{"formula": "Sc2Cr2O7", "sg": "C2/m", "xc": "r2SCAN+U", "shear modulus μ [GPa]": 55.8, "Young's modulus of elasticity [GPa]": 150, "ν": 0.34, "theoretical density [g cm⁻³]": 3.69, "bulk modulus −V(∂P/∂V) [GPa]": 154, "A^U": 0.77}
{"formula": "Pd13Te3", "sg": "Fd-3m", "xc": "r2SCAN meta-GGA", "shear modulus μ [GPa]": 24.1, "Young's modulus of elasticity [GPa]": 68.5, "ν": 0.42, "theoretical density [g cm⁻³]": 11.2, "bulk modulus −V(∂P/∂V) [GPa]": 148, "A^U": 19}
{"formula": "MgPd3", "sg": "I4/mmm", "xc": "r2SCAN meta-GGA", "shear modulus μ [GPa]": 46.8, "Young's modulus of elasticity [GPa]": 126, "ν": 0.35, "theoretical density [g cm⁻³]": 9.36, "bulk modulus −V(∂P/∂V) [GPa]": 143, "A^U": 1.6}
{"formula": "HfTa4WAs6", "sg": "P3m1", "xc": "r2SCAN meta-GGA", "shear modulus μ [GPa]": 112, "Young's modulus of elasticity [GPa]": 277}
{"formula": "Pd6ZnAs", "sg": "P4/mmm", "xc": "r2SCAN meta-GGA", "shear modulus μ [GPa]": 40.7, "Young's modulus of elasticity [GPa]": 113, "ν": 0.39, "theoretical density [g cm⁻³]": 10.9, "bulk modulus −V(∂P/∂V) [GPa]": 171, "A^U": 1.6}
{"formula": "Ta3Mo4Sb", "sg": "R3", "xc": "r2SCAN meta-GGA", "shear modulus μ [GPa]": 81, "Young's modulus of elasticity [GPa]": 218}
{"formula": "La2Ir4Ge3P", "sg": "P-4m2", "xc": "r2SCAN meta-GGA", "shear modulus μ [GPa]": 69.1, "Young's modulus of elasticity [GPa]": 182, "ν": 0.32, "theoretical density [g cm⁻³]": 11.7, "bulk modulus −V(∂P/∂V) [GPa]": 166, "A^U": 0.03}
{"formula": "RbPSe3", "sg": "P3121", "xc": "r2SCAN+rVV10", "shear modulus μ [GPa]": 7.7, "Young's modulus of elasticity [GPa]": 20.2, "ν": 0.31, "theoretical density [g cm⁻³]": 3.95, "bulk modulus −V(∂P/∂V) [GPa]": 17.4, "A^U": 2.6}
{"formula": "Cr2AlC", "sg": "R3m", "xc": "r2SCAN meta-GGA", "shear modulus μ [GPa]": 130, "Young's modulus of elasticity [GPa]": 311, "ν": 0.19, "theoretical density [g cm⁻³]": 5.28, "bulk modulus −V(∂P/∂V) [GPa]": 169, "A^U": 0.04, "experiment": "Cr2AlC (P63/mmc): shear modulus = 105 GPa (polycrystal, ultrasonic speeds of sound), Young's modulus = 288 GPa (sample of density 5.1 g/cm3), Poisson's ratio = 0.2, density = 5.24 g/cm³ (theoretical density from lattice parameters), bulk modulus = 166 GPa (anvil cell compression)"}
{"formula": "MgGeO3", "sg": "P21/m", "xc": "r2SCAN+rVV10", "shear modulus μ [GPa]": 32.0, "Young's modulus of elasticity [GPa]": 83.2, "ν": 0.30, "theoretical density [g cm⁻³]": 4.06, "bulk modulus −V(∂P/∂V) [GPa]": 53.4, "A^U": 23, "experiment": "MgGeO3 (ilmenite, R-3): density = 4.97 g/cm³, bulk modulus = 195 GPa (diamond-anvil powder XRD)"}
{"formula": "PS3F", "sg": "Pc", "xc": "r2SCAN+rVV10", "shear modulus μ [GPa]": 4.9, "Young's modulus of elasticity [GPa]": 13.0, "ν": 0.32, "theoretical density [g cm⁻³]": 2.17, "bulk modulus −V(∂P/∂V) [GPa]": 11.6, "A^U": 3.4}
{"formula": "Sr2Pd3AgZn4", "sg": "P-4m2", "xc": "r2SCAN meta-GGA", "shear modulus μ [GPa]": 18.2, "Young's modulus of elasticity [GPa]": 50.6, "ν": 0.39, "theoretical density [g cm⁻³]": 7.13, "bulk modulus −V(∂P/∂V) [GPa]": 74.6, "A^U": 1.6}